First-principles data

Be1 Li1 P1 (No. 129); GW (G0W0@PBE); computed smallest direct gap 2.447 eV
boron nitride (No. 187); HSE06@PBE; computed smallest direct gap 5.837 eV; vs lab value: BN (hexagonal (h-BN), P63/mmc): smallest direct gap 6.45 eV (film, doped, 300 K, photocurrent excitation spectroscopy)
hafnium dioxide (No. 139); GGA-PBE; density 11.88 g/cm³; energy above competing phases 979 meV/atom; cohesive energy 6.71 eV/atom; states at Fermi level 0.27 per eV per atom; vs lab value: HfO2 (phase not stated): density 10.1 g/cm³, cohesive energy 7.815 eV per atom (heats of formation)
B32 LiGa, under biaxial strain of -3% in the (001) plane, other dimensions fixed; GGA-PBE; lowest optical phonon at the zone centre (negative if imaginary) 179.2 cm⁻¹
GdMgAu2 (P4/mmm); GGA-PBE; shear modulus 21 GPa; Young's modulus 58 GPa
Cd3 F6 Mg1 (No. 155); HSE; computed least direct gap 4.17 eV
Mo1 S2 Se2 W1 (No. 187); HSE06+D3; computed least direct gap 1.14 eV; computed band gap with spin-orbit coupling 0.89 eV; density 7.83 g/cm³; energy above competing phases 44 meV/atom; vs lab value: Mo1 S2 Se2 W1 (alloy, P63/mmc): optical gap 1.74 eV (nanostructure, UV-Vis absorbance)
ZrSnSe4 (C2/m), sheet, 1 layer; PBE+D3(BJ); cleavage energy 0.38 J/m2